Calculated properties

Within hybrid DFT (HSE06), PtSbSe (space group Pmn21, #31) is found to have a theoretical band gap of 0.00 eV.
manganese carbide (Mn23C6) (space group Fm-3m, #225) (under an applied pressure of 1.5 GPa) was studied in DFT (PBEsol) (remark: doubtful), where its theoretical band gap equals 0.00 eV.
Within DFT (PBEsol), intermetallic Ba2IrAu (space group R3m, #160) ((0001) plane strained biaxially by -2.4%) is found to have a theoretical band gap of 0.00 eV.
GaSrB2O6 (space group R-3, #148) was studied in hybrid DFT (HSE06), where its theoretical band gap equals 0.00 eV.
Within LAK, ilmenite NaBiO3 (space group R-3) (on the r2SCAN structure) is found to have a theoretical band gap of 1.75 eV. Measurements on NaBiO3 (R-3) find a band gap of 2.6 eV.
Sr2Pt3AuAs4 (space group P-4m2) was studied in DFT (r2SCAN), where its theoretical band gap equals 0.00 eV.
Within hybrid DFT (HSE06), Fe4OF7 (space group Cmc21, #36) is found to have a theoretical band gap of 1.84 eV.
promethium bismuth oxide (PmBiO4) (space group C2/c, #15) was studied in DFT (r2SCAN) (remark: 4f levels left out), where its theoretical band gap equals 1.27 eV.
intermetallic HfMnCuRh (space group F-43m, #216) (at the lattice parameters of HfMnIrRh) was studied in hybrid DFT (HSE06), where its theoretical band gap equals 0.00 eV.
Within HISS, ZnSrSeO5 (space group C2/c, #15) (at the lattice parameters of SrZnTeO5) is found to have a theoretical band gap of 3.04 eV.
Y2Mo3O12 (yttrium molybdate) (space group C2/c, #15) was studied in hybrid DFT (HSE06), where its theoretical band gap equals 4.63 eV. In the lab, Y2Mo3O12 (phase not stated) shows an optical gap of 4.1 eV (undoped, sol-gel sample, absorbs water, optical absorption).
barium vanadium oxide (Ba3V2O7) (space group I4/mmm, #139) was studied in hybrid DFT (HSE06), where its theoretical band gap equals 1.23 eV.
Within DFT (PBEsol), Hg3ZnSeTe3 (space group R3m, #160) is found to have a theoretical band gap of 0.00 eV.
Within hybrid DFT (HSE06), ZrO2 (zirconia) (space group Pca21, #29) ((010) plane strained biaxially by -1.5%) is found to have a theoretical band gap of 5.57 eV. In the lab, unstrained ZrO2 (phase not stated) shows a band gap of 5.8 eV.
Within DFT (r2SCAN), intermetallic CaPdZn3 (space group Cmcm, #63) is found to have a theoretical band gap of 0.00 eV.
Rb6I5Br (space group C2/m) was studied in r2SCAN+rVV10, where its theoretical band gap equals 4.41 eV.
rubidium cerium copper telluride (RbCe2CuTe4) (space group Cmcm, #63) was studied in r2SCAN+rVV10, where its theoretical band gap equals 0.64 eV.
Within r2SCAN+rVV10, cesium rhenium sulfide (Cs2Re2S5) (space group R-3c, #167) is found to have a theoretical band gap of 1.17 eV.
β-bismuth niobate ((010) plane strained biaxially by -0.5%) was studied in hybrid DFT (HSE06), where its theoretical band gap equals 3.75 eV. In the lab, unstrained BiNbO4 (P-1) shows a band gap of 3.36 eV (powder, diffuse reflectance).
C17H15BrO3 (space group P-1, #2) was studied in hybrid DFT (HSE06), where its theoretical band gap equals 2.55 eV.
cotunnite (PbCl2) (space group Pnma) was studied in GW (G0W0@r2SCAN), where its theoretical band gap equals 5.32 eV. In experiments on it, the band gap is 4.86 eV (orthorhombic, 5 K, from n=1 and n=2 excitons, assumed hydrogenic, exciton series).
Ga3In2P2As3 (space group Imm2, #44) ((001) plane strained biaxially by -1%) was studied in hybrid DFT (HSE06), where its theoretical band gap equals 1.14 eV.
Within hybrid DFT (HSE06), gold antimonide (AuSb4) (space group P21/c, #14) is found to have a theoretical band gap of 0.00 eV.
LaAl4Sb5 (space group P3m1) was studied in DFT (r2SCAN), where its theoretical band gap equals 0.45 eV.
calcium copper silicide (Ca6Cu2Si7) (space group C2/m, #12) was studied in DFT (r2SCAN), where its theoretical band gap equals 0.00 eV.
Tb3ReO7 (space group Amm2) was studied in hybrid DFT (HSE06) (remark: 4f levels left out), where its theoretical band gap equals 1.69 eV.
Within HSE12s, As3PS6 (space group Pm) is found to have a theoretical band gap of 1.23 eV.
Within hybrid DFT (HSE06), yttrium silver selenide (YAgSe2) (space group P2/m, #10) (at the lattice parameters of YAgS2) is found to have a theoretical band gap of 1.94 eV.
Within DFT (PBEsol), fluorite ceria is found to have a theoretical band gap of 1.98 eV. When CeO2 (Fm-3m) is measured, the band gap is 3.2 eV (cubic).
intermetallic HfCoRuSn (space group F-43m, #216) was studied in DFT (r2SCAN), where its theoretical band gap equals 0.00 eV.
strontium vanadium oxide (Sr16V12O39) (space group P1, #1) was studied in r2SCAN+U, where its theoretical band gap equals 0.34 eV.
α-lithium oxide was studied in rVV10, where its theoretical band gap equals 4.98 eV. Measurements on Li2O (Fm-3m) find a band gap of 8.0 eV.